{"formula": "Gd2CoSn4", "sg": "Amm2", "case": "119Sn Mössbauer spectrum", "xc": "r²SCAN", "mean isomer shift against CaSnO3 or SnO2 [mm/s]": 1.98}
{"formula": "C2H6N10O2", "sg": "P-1", "xc": "HSE06+D3", "volume [Å³/atom]": 9.0, "lab value": "volume 8.77 Å³/atom (298 K, diffraction)"}